Computed values

formula & symmetry & case & theory & remark & result & lab value \\
\hline
SrCa3Hf4O12 & Pm & Sr on Ca's site, site 1b at 0.5 0.5 0.41, in the growth that favours it most & r2SCAN with HSE06 band edges & - & formation energy with the Fermi level at midgap 0.06 eV & - \\
CaScAg2 & P4/mmm & - & r2SCAN & - & plasma energy 5.03 eV; Fermi velocity vF (rms) 5.25 ×10⁵ m/s; ρ0 × λ 10.8 ×10⁻¹⁶ Ω m²; minimum plasma frequency 4.48 eV; maximum plasma frequency 5.28 eV; figure of merit ρλ along the optimal transport axis 10.3 ×10⁻¹⁶ Ω m² & - \\
NaICl2 & P6_3/mmc & - & MACE-MPA-0 (machine-learned potential) & - & V/N 34.8 Å3/atom & - \\
Ce5CmN6 & C2/m & - & r2SCAN & - & Ce-site μ_spin magnitude (incl. SOC) 0.53 Bohr magnetons; Cm-site μ_spin magnitude (incl. SO coupling) 6.28 Bohr magnetons; net spin magnetic moment including spin–orbit interaction 3.61 μB per formula unit & - \\
Rb2WSe4 (rubidium tetraselenotungstate) & Pnma & - & r2SCAN with spin–orbit coupling & - & magnitude of the valence-band spin splitting 0.00 meV; linear spin-splitting coefficient for holes 0.00 eV Å; spin splitting ΔCB 0.00 meV; conduction-band spin-splitting coefficient α 0.00 eV Å & - \\
KBaP & F-43m & - & r2SCAN & - & GH 12.36 GPa; Young's modulus E in the Hill approximation 32.02 GPa; elastic stiffness c11 49.14 GPa; elastic stiffness c12 14.51 GPa; elastic stiffness c44 9.84 GPa & - \\
Mg3ZnSi2O8 & R-3m & - & rigid-ion Morse (force field) & - & elastic stiffness c44 95.85 GPa; Poisson's ratio (Hill) 0.271; longitudinal sound speed in the polycrystalline material 8.957 km s⁻¹; polycrystalline transverse sound velocity 5.024 km s⁻¹; Debye characteristic temperature from elastic data 783.2 K & - \\
HgGa4P4Se & R3m & - & HSE06 with spin–orbit coupling & - & intrinsic thermopower at 900 K with a scattering rate proportional to the density of states -823 μV/K & - \\
C18H24N10O12Zn & P-1 & - & HSE06 & - & calculated band gap Eg 3.91 eV & - \\
TiNbCo6 & Fm-3m & - & vdW-DF2 & - & compression modulus 192 GPa & - \\
CdSn(As1−xPx)2 (x = 0.375) & I-42d & chemically disordered alloy & r2SCAN+rVV10 & - & heat of formation -0.17 eV/atom & - \\
Mg3SeS2 & Immm & - & r2SCAN & - & electric field gradient (EFG) Vzz at selenium nuclei -2.17 ×10²¹ V/m²; ηQ(Se) 0.40; electric field gradient (EFG) Vzz at sulfur nuclei 0.44 ×10²¹ V/m²; ηQ(S) 0.39; S quadrupolar coupling constant CQ (absolute value) 0.746 MHz; max. NQR freq. (S) 0.382 MHz & - \\
Sr3LaTa3O12 & R3m & valence-band holes & r2SCAN with spin–orbit coupling & - & thermoelectric power at 300 K and a carrier density of 1e+18 cm⁻³ 710 μV/K; thermoelectric power at 300 K and a carrier density of 1e+19 cm⁻³ 512 μV/K; thermoelectric power at 300 K and a carrier density of 1e+20 cm⁻³ 319 μV/K; thermoelectric power at 300 K and a carrier density of 1e+21 cm⁻³ 150 μV/K & - \\
Cs2WS4 & Pnma & - & r2SCAN+rVV10 & without LO-TO splitting & ω_max(Γ) 492 cm⁻¹ & - \\
Cu2Sn3 & R-3c & - & r2SCAN & - & interband imaginary permittivity ε″ at 0.5 eV 132; interband imaginary permittivity ε″ at 0.75 eV 116; interband imaginary permittivity ε″ at 1 eV 73; interband imaginary permittivity ε″ at 1.25 eV 62; interband imaginary permittivity ε″ at 1.5 eV 52; interband imaginary permittivity ε″ at 2 eV 22 & - \\
Y2H2SeS3 & Pm & -1.5% uniaxial strain along [010] & vdW-DF3-opt1 & - & V/N 21.1 Å3/atom & - \\
YSn3 & Cmcm & - & r2SCAN & - & spectral reflectance R(λ) at 450 nm 58 %; spectral reflectance R(λ) at 550 nm 64 %; spectral reflectance R(λ) at 633 nm 67 %; spectral reflectance R(λ) at 650 nm 68 % & - \\
YPt2Ga2 & P4/nmm & - & r2SCAN & - & shear modulus G 27.0 GPa; E-modulus 76.3 GPa; transverse contraction ratio 0.41; calculated density 11.3 g cm⁻³; bulk modulus (K) 144 GPa; universal anisotropy 5.8 & - \\
Rb2NpO2F4 & C2/m & - & r2SCAN & - & Np-site μ_spin magnitude (incl. SOC) 0.74 Bohr magnetons; net spin magnetic moment including spin–orbit interaction 0.94 μB per formula unit & - \\
Sb(01-12)/MoSSe monolayer (S side down) contact & - & - & r2SCAN+rVV10 & - & rigid work of separation 0.365 J/m²; WF of the contact 4.325 eV & - \\
NbBO4(110) deposited on SrTiO3(100) & - & - & r2SCAN+rVV10 with HSE06 band edges & - & VBO (NbBO4 − SrTiO3) -0.589 eV; CBO (NbBO4 − SrTiO3) 0.378 eV & - \\
Na6O(PO4)I & F-43m & - & r2SCAN & - & me* 0.43 m0 & - \\
K6FeS4 & P6_3mc & - & r2SCAN+rVV10 & - & calculated smallest direct band-gap energy Eg,dir 0.51 eV & - \\
ScRuAl5 & P4/mmm & - & PBEsol+SOC & - & density of states within about 0.2 eV of the Fermi energy 0.375 states/eV per atom & - \\
Ca4Ta2O9 & P-3c1 & - & HSE06 & - & total magnetic moment per atom 0.00 μB per atom & - \\
LaMnNP & P4/nmm & - & PBEsol+DMFT & - & largest screened d-shell local moment in the paramagnetic phase 1.096 Bohr magnetons; largest instantaneous d-shell moment m_inst 2.136 Bohr magnetons; quasiparticle mass renormalization 2.461 & - \\
rocksalt europium monoxide & - & - & revPBE & - & orientation-averaged shear modulus G 58.4 GPa; Young's modulus (isotropic average) 143 GPa; ν_iso 0.228; elastic stiffness c11 174 GPa; elastic stiffness c12 44.5 GPa; elastic stiffness c13 44.5 GPa & C11 = 192 GPa (single crystal, 78 K, ultrasonic velocities), C12 = 42 GPa (ultrasonic velocity) \\
zinc-blende CdSe & F-43m & Se vacancy & DD-RSH-CAM & - & ε(2+/0) − Ev 1.60 eV; Ec − ε(2+/0) 0.42 eV & - \\
Zr3CuPtNiAl3 & P-6 & - & LDA & doubtful: it includes the strain energy of another functional's geometry & heat of formation -0.74 eV/atom & - \\
cesium silver indium chloride double perovskite & - & - & rVV10 & - & heat of formation -1.60 eV/atom & - \\
Ta2NbPt8 & C2/m & - & r2SCAN & - & unscreened Drude plasma energy 2.59 eV; minimum Drude plasma frequency over polarization directions 2.14 eV; ħω of the lowest plasmon 13.39 eV; solar absorptivity of the opaque material 42 %; visible transmittance T_vis at a film thickness of 10 nm 16 %; hyperbolic bandwidth 0.00 eV & - \\
RbLi2As & R-3m & - & WC & - & elastic stiffness c13 -0.47 GPa; elastic stiffness c33 35.42 GPa; elastic stiffness c44 4.80 GPa; Poisson's ratio (Hill) 0.221 & - \\